Simulation summary

DFT-r2SCAN run on monoclinic Sr2CmRuO6 in P21/c, No. 14 finished: energy above the hull (EAH) = 0.0 meV atom⁻¹, atomization energy per atom = 5.70 eV/atom, density ρ = 7.29 g/cm^3, total magnetic moment = 4 μB per formula unit, heat of formation with spin-orbit effects included = -2.628 eV/atom
DFT-r2SCAN run on In2GaTe3 in P-3m1, -2% biaxial strain in the (0001) plane finished: electron-phonon resistivity at 300 K = 28.7 μΩ·cm
r2SCAN+U run on orthorhombic ZnNiMoO(PO4)2 in Pnma, No. 62 finished: energy above the hull (EAH) = 69 meV atom⁻¹, density ρ = 4.20 g/cm^3
r2SCAN+SOC run on PtCu3 in C2/m finished: E_form = -0.11 eV/atom; vs observed: PtCu3 (Pm-3m): formation enthalpy = -43.19 kJ/mol (powder, direct synthesis calorimetry)
DFT-r2SCAN run on Ti3Pd4As4 in Pm finished: ħω_p = 0.93 eV, r.m.s. Fermi speed = 1.71 ×10⁵ m/s, bulk resistivity × electron mean free path = 108 ×10⁻¹⁶ Ω m², lowest free-carrier plasma energy = 0.72 eV, largest principal value of ω_p = 1.08 eV, ρλ along the most favorable axis = 88.7 ×10⁻¹⁶ Ω m²
r2SCAN+rVV10 shifted to the HSE06 gap run on tetragonal Rb2AgAuCl6 in I4/mmm, No. 139 finished: RI (long-wavelength limit) = 2.92, high-frequency dielectric constant = 8.51, long-wavelength Δn = 1.240, birefringence at 589 nm = 1.145, direct optical absorption onset E_onset at 1 μm⁻¹ = 0.98 eV, calculated energy difference ΔE (absorption onset minus band gap) = 0.15 eV
DFT-HSE06 run on RbFeF4 in Pmmn finished: size of the largest magnetic moment inside any iron atomic sphere = 4.06 μ_B, size of the largest magnetic moment inside any fluorine atomic sphere = 0.12 μ_B
DFT-r2SCAN run on tetragonal Ra3TiO5 in I4/mcm, No. 140 finished: in-plane (ab) electron effective mass = 1.1 m_0, electron m* (∥ c) = 1.4 m_0
DFT-r2SCAN run on La2Mg2Zn15 in R-3m finished: N_5d(E_F) of La in states/(eV·La atom) = 0.68, N_4f(E_F) of La in states/(eV·La atom) = 0.080, N_3d(E_F) of Zn in states/(eV·Zn atom) = 0.005
r2SCAN+U run on triclinic Sr6MnIn(BO3)6 (1-12) surface in P-1, No. 2, top layer O, then O, 2 O, B and Sr finished: surface energy γ = 0.92 J/m^2
DFT (LDA) run on trigonal KCdTlCl6 in P312, No. 149 (remark: doubtful: it relaxed to a cell whose proportions differ from the given one's by over 8%) finished: Θ_D (elastic) = 147.2 K
r2SCAN+rVV10 run on triclinic C10H17N7O2 in P-1, No. 2 finished: mean atomic volume = 8.7 Å^3/atom